Tables give the first ionization energy of fluorine (F) as 17.42 eV. Tables give the first ionization energy of neon (Ne) as 21.56 eV. Tables give the first ionization energy of sodium (Na) as 5.14 eV. The measured first ionization energy of magnesium (Mg) is 7.65 eV.